Computed values

DFT (PBE) run on Hf2TiZrN4 (space group I-4m2) finished: density of states within about 0.2 eV of the Fermi level = 0.352 states/eV per atom
DFT (r2SCAN) run on Cs2Nb3TcO12 (space group P213) finished: volume = 15.9 Å³ per atom
DFT (LDA) run on zinc-blende ZnSe (space group F-43m), (110) plane strained biaxially by +3% finished: energy relative to the unstrained cell = 14.61 meV/atom, mean in-plane stress, positive in tension = 3.473 GPa
WC run on B2 AuZn (space group Pm-3m), +1% uniaxial strain along [111] finished: resistivity times mean free path, ρλ (in the basal plane) = 8.154 10⁻¹⁶ Ω m², resistivity times mean free path, ρλ (along c) = 8.020 10⁻¹⁶ Ω m²
DFT (PBEsol) run on rhombohedral PtSnO₂ (space group R-3m), constrained to the PtCoO₂ lattice finished: calculated band gap = 0.00 eV
DFT (PBE) run on tetragonal Ti₄NiCd (space group P4/mmm) finished: density = 6.03 g/cm³, energy above competing phases = 9 meV/atom, cohesive energy = 4.62 eV/atom, states at Fermi level = 1.02 per eV per atom
r2SCAN+rVV10 run on B2 Mg₀.₅Hg₀.₅ finished: share of sunlight that a flat surface absorbs = 9 %, plasmonic quality −ε1/ε2 at 532 nm = 5.88, reflectance at 532 nm = 93 %, transmittance of daylight through a film 10 nm thick = 33 %, contrast of the reflectance between polarisations at 532 nm = 0 points, ratio of the second-greatest to the greatest of the three principal plasma energies = 1
DFT (LDA) run on cubic LiF (space group Fm-3m) finished: volume = 7.5 Å³ per atom [measured: volume 8.17 Å³/atom (diffraction)]
DFT (PBE) run on monoclinic LiI (space group C2/c) finished: density = 2.83 g/cm³, cohesive energy = 2.67 eV/atom [measured: LiI (Fm-3m): density 4.06 g/cm³ (298 K), cohesive energy 2.786 eV per atom]
DFT (r2SCAN) run on NaMgMnGe2 (space group P4/nmm) finished: density = 3.97 g/cm³, cohesive energy = 2.87 eV/atom, states at Fermi level = 0.282 per eV per atom
DFT (r2SCAN) run on tetragonal KCdSb (space group P4/nmm) finished: calculated least direct gap = 0.05 eV
DFT (r2SCAN) run on tetragonal Y₂MgH₂ (space group I4/mmm) finished: calculated band gap = 0.00 eV
DFT (r2SCAN) run on tetragonal CoNiBe₃ (space group I4mm) finished: density = 5.70 g/cm³, energy above competing phases = 20 meV/atom, cohesive energy = 4.47 eV/atom, states at Fermi level = 0.21 per eV per atom
DFT (PBEsol) run on tetragonal Ti₂NbCN₂ (space group I4/mmm) finished: elastic constant C33 = 685.8 GPa, elastic constant C44 = 167.5 GPa, Drude plasma energy (mean over directions) = 6.478 eV, Drude plasma energy (in the basal plane) = 7.339 eV, Drude plasma energy (along c) = 4.265 eV, resistivity times mean free path, ρλ (mean over directions) = 8.255 10⁻¹⁶ Ω m²
DFT (r2SCAN) run on trigonal TiPtAl₂ (space group P3m1) finished: lowest optical phonon at the zone centre (negative if imaginary) = 92.99 cm⁻¹
VASP (PBEsol) run on CdTe co-doped with 10^17 cm⁻³ P and 10^17.5 cm⁻³ S and grown at 900 °C with an anion share of 0.1 finished: log10 of the holes per cm³ = 16.93, log10 of the compensating charge per cm³ = 16.34, supersaturation = -0.819 eV